Within DFT-r2SCAN, Y2ZrInN (space group P4/mmm) is found to have a calculated energy gap of 0.00 eV. Within DFT-r2SCAN, tetragonal NbZnGa2 (space group I-4m2) is found to have a calculated energy gap of 0.00 eV. TiOBr (space group Pmmn) (on the r2SCAN+U+rVV10 structure) was studied in PBE0, where its calculated energy gap equals 2.99 eV. Experimentally, it has a band gap of 2.0 eV (single crystal, transmittance edge). Ruddlesden-Popper K3Mn2F7 was studied in DFT-HSE06, where its calculated energy gap equals 4.98 eV. Co2RhNi3Mg6 (space group Immm) was studied in r2SCAN+SOC, where its calculated energy gap equals 0.00 eV. Within DFT-HSE06, triclinic C16H15NO4S (space group P-1) is found to have a calculated energy gap of 3.98 eV. triclinic BaLa6O4(PO4)4 (space group P-1) was studied in DFT-HSE06, where its calculated energy gap equals 6.66 eV. Within DFT-HSE06, trigonal AgIr2Sn2 (space group P-3m1) is found to have a calculated energy gap of 0.00 eV. monoclinic BeAs2 (space group C2/c) (+1.6% biaxial strain parallel to (001)) was studied in DFT-r2SCAN, where its calculated energy gap equals 0.56 eV. the cubic MgPtAs(110) surface (space group F-43m) (10.7 Å thick film) was studied in r2SCAN+SOC, where its calculated energy gap equals 0.00 eV. BaPbI (space group R-3m) was studied in r2SCAN+D3(BJ), where its calculated energy gap equals 0.00 eV. Within TASK, orthorhombic Cs2CeO3 (space group Cmc21) is found to have a calculated energy gap of 2.79 eV.